First-principles data

Sc$_{6}$Sn$_{2}$N in Fm$\bar{3}$m
functional: PBEsol
density of states within about 0.4 eV of the Fermi energy: 1.044 states/eV per atom

ordered Fe$_{3}$Sn$_{0.5}$Si$_{0.5}$ in P4/mmm
functional: r²SCAN
calculated electronic band gap: 0.0 eV

NaYSSe in R3m
functional: HSE06
calculated E$_{g}$^dir: 3.820 eV

HfRhPdSn in F$\bar{4}$3m, fixed HfRhNiSn cell
functional: PBEsol
density of states within about 0.2 eV of the Fermi energy: 0.553 states/eV per atom
Fermi velocity averaged over the Fermi surface: 4.040 10⁵ m/s
Drude plasma energy ħω_p averaged over directions: 3.849 eV
orientationally averaged ρλ figure of merit: 14.09 10⁻¹⁶ Ω m²

α-Ta5Si3 in I4/mcm
functional: r²SCAN
Tc with μ* = 0.10: 0.21 K
Tc with μ* = 0.16: 0.00 K

L12 Ni$_{3}$Si, evaluated at temperature T = 600 K
functional: r²SCAN
cubic-to-harmonic force ratio in percent at classical thermal displacements: 21
four-phonon scattering as a percentage of all scattering of heat-carrying phonons: 12
percentage contribution of tunneling to thermal conductivity: 7

BaMg$_{2}$Au in Cmcm, (001) facet, film thickness 4.2 Å
functional: PET-OMAD-S (machine-learned potential)
surface energy per unit area: 0.6 J/m^2

inverse trirutile Cr$_{2}$WO$_{6}$ in P4$_{2}$/mnm
functional: r2SCAN+rVV10
rigidity modulus: 112 GPa
E: 290 GPa

GaHf5S8 in C2/m
functional: r²SCAN
reflectance at 450 nm: 24 %
reflectance at 550 nm: 22 %
reflectance at 633 nm: 27 %
reflectance at 650 nm: 29 %

Sn$_{2}$P$_{2}$O$_{7}$ in P$\bar{1}$
functional: r2SCAN+rVV10
Sn 5s PDOS per atom integrated over occupied states: 1.7
barycentre of the filled part of the Sn 5s band referenced to the valence band edge E$_{v}$: -3.57 eV
Sn 5p PDOS per atom integrated over occupied states: 1.1
barycentre of the filled part of the Sn 5p band referenced to the valence band edge E$_{v}$: -3.81 eV
P 3p PDOS per atom integrated over occupied states: 1.1
barycentre of the filled part of the P 3p band referenced to the valence band edge E$_{v}$: -6.57 eV

L12 TaCo3 in Pm-3m, Mo substituting for Co, 1 in 24
functional: r²SCAN
substitution energy E$_{sub}$: 1.2 eV

Ag$_{2}$CdSiTeSe$_{3}$ in Cm, silver vacancy (V$_\text{Ag}$), optimal growth conditions for forming the defect
functional: r2SCAN+rVV10 with HSE06 band edges
defect formation energy E^f for a mid-gap Fermi level: -0.07 eV

C$_{7}$H$_{14}$N$_{2}$O$_{4}$ in P$\bar{1}$
functional: r2SCAN+rVV10 shifted to the HSE06 gap
n(589 nm) at 43° from the b axis: 1.52
index of refraction at 589 nm for light polarized 12° from the c-axis: 1.65
refractive index at 589 nm for light polarized at 52° to a: 1.68

Ta$_{4}$FeRu$_{3}$ in I4/mmm
functional: r²SCAN
Ta 5d PDOS per atom integrated over occupied states: 3.9
E$_{F}$-referenced center of mass of the occupied Ta 5d partial DOS: -3.46 eV
Fe 3d PDOS per atom integrated over occupied states: 6.8
E$_{F}$-referenced center of mass of the occupied Fe 3d partial DOS: -2.50 eV
Ru 4d PDOS per atom integrated over occupied states: 7.3
E$_{F}$-referenced center of mass of the occupied Ru 4d partial DOS: -3.77 eV

Ti2PSe2 in R-3m
functional: r2SCAN+rVV10
elastic constant C$_{11}$: 165 GPa
elastic constant C$_{12}$: 40.4 GPa
elastic constant C$_{13}$: 19.7 GPa
elastic constant C$_{33}$: 58.8 GPa
elastic constant C$_{44}$: 18.0 GPa
elastic constant C$_{14}$: -6.2 GPa

rhombohedral MoCsBr6 in R-3m
functional: PBEsol
magnetic moment per atom: 0.1 μB per atom

Tl$_{2}$TeI$_{4}$Cl$_{2}$ in C2/m
functional: r2SCAN+rVV10
ΔH$_{f}$: -0.6 eV atom⁻¹

Zn$_{2}$InSbO$_{6}$ in R3
functional: HSE06
calculated E$_{g}$ (direct): 3.15 eV
calculated band gap with SOC: 3.14 eV
theoretical density: 6.80 g cm⁻³
energy relative to competing phases: 23 meV per atom

Mg$_{2}$ZnCdPt$_{2}$O$_{8}$ in Imm2, -1% [010] uniaxial strain
functional: r²SCAN
lowest optical-branch frequency at the BZ center (negative for an imaginary mode): 113.5 1/cm
ε$_{∞}$ (isotropic average): 4.915
mean long-wavelength refractive index: 2.217

SrAu$_{3}$Ga$_{4}$ in P4/mmm
functional: r²SCAN
d$_{NN}$(Au–Ga): 2.62 Å
d$_{NN}$(Sr–Au): 3.40 Å

Al$_{4}$PAsBiSb in Pm
functional: LDA
calculated electronic band gap: 0.2 eV

crystalline NbTaC2 on amorphous Al2O3 with 2 O/nm² between them
functional: r²SCAN
remark: a learned potential made the glass
vacuum work function of the electrode cleaved from the insulator: 5.427 eV
W$_{sep}$ (unrelaxed): 2.711 J/m^2

MnN in P$\bar{1}$
functional: r²SCAN
rigidity modulus: 70.6 GPa
E: 173 GPa
Poisson's ratio: 0.22
theoretical density: 5.06 g cm⁻³
bulk modulus of elasticity: 80.6 GPa
A^U: 6.7
observed: MnN (I4/mmm): bulk modulus 173 GPa (powder, X-ray diffraction in a diamond anvil cell)

KTaO$_{3}$ in R$\bar{3}$
functional: PBEsol
lowest optical-branch frequency at the BZ center (negative for an imaginary mode): 94.96 1/cm
average lattice thermal conductivity at 300 K: 3.967 W m⁻¹ K⁻¹
basal-plane (⊥ c) lattice thermal conductivity at T = 300 K: 5.024 W m⁻¹ K⁻¹
c-axis κ$_{lat}$ at 300 K: 1.853 W m⁻¹ K⁻¹
mean κ$_{lat}$ of the monoisotopic crystal at T = 300 K: 3.972 W m⁻¹ K⁻¹
observed: KTaO3 (Pm-3m): thermal conductivity 13.4 W/(m K) (300 K, 3-omega), thermal conductivity 13.1 W/(m K) (300 K)